Computed values

GW (G0W0 from r2SCAN) predicts that Al6 Ge5 in R-3c, rhombohedral has a calculated minimum vertical gap between the valence and conduction bands of 1.11 eV, a QP renormalization factor Z_VBM of 0.76, a quasi-particle pole strength at the conduction band bottom of 0.77, a calculated energy gap including spin-orbit interaction of 0.81 eV and a calculated minimum direct band gap with spin-orbit coupling of 1.09 eV.
r2SCAN meta-GGA gives Hf1 Mo2 Ta1 in P4/mmm, tetragonal a reflectance at 450 nm of 44 %, a reflectance at 550 nm of 45 %, a reflectance at 633 nm of 56 % and a reflectance at 650 nm of 60 %.
r2SCAN meta-GGA predicts that Eu1 K1 Pd4 in F-43m, cubic has a bare Drude plasma energy of 3.06 eV, a lowest plasmon frequency of 8.56 eV, a plasmonic quality factor −ε1/ε2 at 633 nm of 0.13, a percentage of solar radiation absorbed by an opaque slab of 46 %, a daylight transmittance of a 10 nm film of 27 % and a mean imaginary dielectric constant ε₂ due to interband transitions at wavelengths of 800 to 2500 nm of 23.
r2SCAN meta-GGA gives In1 Pd2 Pr2 in P4/mbm, tetragonal a cell volume per atom of 24.2 Å³ per atom.
r2SCAN meta-GGA gives Bi3ScO7 in C2221 a Sc-site Vzz of 3.09 ×10²¹ V/m², an electric field gradient asymmetry η at the scandium nucleus of 0.81, a Sc quadrupolar coupling constant CQ (absolute value) of 16.4 MHz and a frequency of the uppermost Sc NQR line of 3.27 MHz.
the study of a defect (r2SCAN, along one configuration coordinate) gives a Sn dopant on a Bi site in Bi28 Mo2 O47 in P1, triclinic a FWHM of the defect emission band at room temperature of 0.60 eV and a Huang–Rhys parameter S of the defect center of 43.4.
r2SCAN meta-GGA gives Se2 Si1 in C2221, orthorhombic a cell volume per atom of 28.7 Å³ per atom. Measurements on Se2 Si1 (Ibam) find a volume of 28.25 Å³/atom (diffraction).
r2SCAN meta-GGA gives Ag1 Fe1 Sc3 in P21/m, monoclinic a Js of 0.043 T and a spin polarization of the density of states at the Fermi level of -44 %.
PET-OMAD-S (machine-learned potential) predicts that Al2 Ge1 Zr1 in I4/mmm, tetragonal has a Voigt–Reuss–Hill shear modulus of 67.91 GPa, a Young's modulus E in the Hill approximation of 167.6 GPa, a single-crystal elastic constant C11 of 197.3 GPa, a single-crystal elastic constant C12 of 112.2 GPa, a single-crystal elastic constant C13 of 34.94 GPa and a single-crystal elastic constant C33 of 197.9 GPa.
r2SCAN meta-GGA gives Hf2 In1 Nb1 in P4/mmm, tetragonal a modulus of rigidity of 49 GPa and a Young's modulus of elasticity of 129 GPa.
r2SCAN meta-GGA gives C2 Ga1 Ti4 in Cmcm, orthorhombic a pressure coefficient of the highest-frequency mode of 3.9 cm-1/GPa, a Grüneisen parameter of the highest-frequency mode of 1.10, a γ_min for phonon modes with ω ≥ 50 cm-1 of 0.9 and a volumetric elastic modulus of 178 GPa.
HSE06 hybrid DFT predicts that N1 V6 in P-31m, trigonal has a softest optical mode frequency at q = 0 (negative if unstable) of -224.7 cm⁻¹.
SG4 gives ordered Hg0.4Zn0.6S0.4Te0.6 in R3m, rhombohedral (biaxial ε∥ = +1%, (10-10) plane) (remark: without LO-TO splitting) a highest optical phonon frequency at Γ of 310 cm⁻¹.
r2SCAN meta-GGA gives Ba2 Cu1 P1 Pd6(11-20) in R-3m, rhombohedral (13.6 Å thick layer) a work function φ of 3.56 eV.
r2SCAN meta-GGA gives Ba2 C2 F3 O6 Y1 in Pbcn, orthorhombic a pressure coefficient of the highest-frequency mode of 6.4 cm-1/GPa, a Grüneisen parameter of the highest-frequency mode of 0.30, a γ_min for phonon modes with ω ≥ 50 cm-1 of -0.7 and a volumetric elastic modulus of 74 GPa.
r2SCAN meta-GGA predicts that SrBiPaO2 in I4mm has a Sr-site Vzz of -1.85 ×10²¹ V/m², an electric field gradient asymmetry η at the strontium nucleus of 0.00, a Sr quadrupolar coupling constant CQ (absolute value) of 13.6 MHz, a frequency of the uppermost Sr NQR line of 2.27 MHz, a Bi-site Vzz of -19.1 ×10²¹ V/m² and an electric field gradient asymmetry η at the bismuth nucleus of 0.00.
GAM predicts that V3NbN4 in Pmm2 (remark: doubtful: it includes the strain energy of another functional's geometry) has a formation energy from the elements of -0.47 eV atom⁻¹.
r2SCAN+U gives 8H hexagonal BaMnO3 (at T = 600 K) a lattice thermal conductivity along the a axis within a single 100 nm grain of 1.7 W/m-K, a single-grain lattice thermal conductivity κl (b axis, 100 nm grain) of 1.7 W/m-K and a c-axis κph within one 100 nm crystallite of 2.7 W/m-K.
r2SCAN meta-GGA predicts that ordered Cd0.8Zn0.2S0.2Te0.2Se0.6 in C2, monoclinic (+2.4% uniaxial deformation along [010]) has a total energy per atom referenced to zero strain of 1.465 meV/atom and a uniaxial normal stress (compression negative) of 0.771 GPa.
r2SCAN+U gives Al1 O8 Ti3 in C2/m, monoclinic a formation energy from the elements of -3.08 eV atom⁻¹.
r2SCAN+rVV10 predicts that As1 Cl6 K1 Rb1 in P312, trigonal has a net spin moment of 0.00 Bohr magnetons per atom.
PBEsol+DMFT at 600 K with a fixed double counting gives C1 Cr1 In1 Mo1 in P-6m2, hexagonal (double counting: fixed, bands: pbesol, kelvin: 600) a magnetic-ion contribution to the states at the poorer edge of the DMFT gap (0 if there is no gap or a wide band sets it) of 0.00 %.
r2SCAN+rVV10 gives In2(SO4)3·5H2O in P-1, triclinic an effective mass of holes at 7° to the b-axis of 8.6 m₀ and a hole effective mass at 7 degrees from the direction perpendicular to the bc plane of 32 m₀.
r2SCAN-L predicts that Pt2 Ru1 in Immm, orthorhombic has a cell volume per atom of 15.0 Å³ per atom.